Ca$_3$In$_2$O$_6$ in Pmc2$_1$, orthorhombic was studied in a hybrid's calculation of manganese's light (HSE06 ΔSCF on r2SCAN+U's structure, scaled to measurement), where its energy of Mn²⁺'s emission equals 1.884 eV.

Within a hybrid's calculation of manganese's light (HSE06 ΔSCF on r2SCAN+U's structure, scaled to measurement), MgBeAlF$_7$ in P2$_1$3, cubic is found to have an energy of Mn²⁺'s emission of 2.5 eV.

Within a hybrid's calculation of manganese's light (HSE06 ΔSCF on r2SCAN+U's structure, scaled to measurement), AgZnPO$_4$ in P2$_1$/c, monoclinic is found to have an energy of Mn²⁺'s emission of 2.289 eV.

Within a hybrid's calculation of manganese's light (HSE06 ΔSCF on r2SCAN+U's structure, scaled to measurement), warwickite-type MgInO(BO$_3$) is found to have an energy of Mn²⁺'s emission of 1.86 eV.